compound  symmetry  system  method  remark  V/N [Å^3/atom]  measured
pyrochlore indium disilicate  -  -  OFR2  -  9.6  In2Si2O7 (C2/m): volume = 11.89 Å³/atom (300 K, diffraction)
cubic Pa7Tl  Fm-3m  -  r2SCAN  -  24.7  -
orthorhombic NaO4PtTl  Imma  -  r2SCAN  -  14.2  -
hexagonal In2Mg4NiPt  P-6m2  -  r2SCAN  -  19.0  -
tetragonal CsH2K4RbTe2  I4/mmm  -  PBEsol  -  32.3  -
Ba3RuO7  P4/mbm  -  r2SCAN  -  15.6  -
tetragonal PtRu2Zr3  P4/mmm  -  MACE-MPA-0 (machine-learned potential)  -  18.2  -
Zr2VMo3N6  P312  -  r2SCAN+SOC  -  10.5  -
rhombohedral F12Pd2Sn  R-3  -  r2SCAN  -  14.0  -
TlAuNpTe3  P21/m  -  r2SCAN+rVV10  -  32.5  -
tetragonal Al2GaLa5  I4/mcm  -  r2SCAN  -  30.1  -
Ga2NSb  Pmc21  -  MACE-MPA-0 (machine-learned potential)  doubtful: it relaxed to a cell whose proportions differ from the given one's by over 8%  19.2  -
brownmillerite Fe2O5Sr2  Pbcm  -  PBEsol  -  12.8  Fe2O5Sr2 (Ima2): volume = 13.57 Å³/atom (diffraction)
rhombohedral O12Sc6W  R-3  -  HSE06  -  11.3  volume = 11.64 Å³/atom (diffraction)
orthorhombic AgF5Mg  Imma  -  r2SCAN  -  15.7  -
Zr4BiAs2P  P-6m2  -  r2SCAN  -  21.4  -
tetragonal MoTi4  I4/m  +1.5% uniaxial strain along [100]  PBEsol  -  16.2  -
monoclinic Cs2NpO2Cl4 (dicesium neptunyl tetrachloride)  C2/m  -  r2SCAN+U  -  29.6  -
LiNbPt2  P4/mmm  +2% biaxial strain in the (001) plane  SevenNet-0 (machine-learned potential)  -  15.7  -
tetragonal Cu4ScYZr6  I4mm  -  HSE06  -  20.1  -
tetragonal Cl5CuFr2  P4/mmm  -  PBEsol  -  32.7  -
tetragonal FeRh8  I4/mmm  -  r2SCAN  -  13.6  -
tetragonal CaGeO3 (calcium metagermanate)  I4/mcm  -  HSE06  -  10.3  CaGeO3 (Pnma): volume = 10.32 Å³/atom (diffraction)
cubic BaSrTi2O6 (BST50)  Fm-3m  -  r2SCAN  -  12.4  -